DFT results

- ordered Ta0.4Nb0.6 (R-3m): DFT (PBEsol) heat of formation -0.01 eV/atom
- Mn3NiC (Pm-3m): DFT (r2SCAN) heat of formation -0.03 eV/atom
- TlPb2CmTe4 (I4/mmm): DFT (r2SCAN) heat of formation -0.80 eV/atom
- Rb2Fe4Se3S3 (Pm): r²SCAN+rVV10 heat of formation -0.86 eV/atom
- NaAuTlAs (Ama2), spin-restricted: r²SCAN+rVV10 heat of formation -0.27 eV/atom
- Zr5Al4 (P6_3/mcm): DFT (r2SCAN) heat of formation -0.46 eV/atom [experiment: formation enthalpy -468 kJ/mol (Knudsen effusion)]
- K2YScO4 (C2/m): r²SCANh heat of formation -3.01 eV/atom
- Ca2CrVO6 (P2_1/c): r²SCAN+U heat of formation -2.86 eV/atom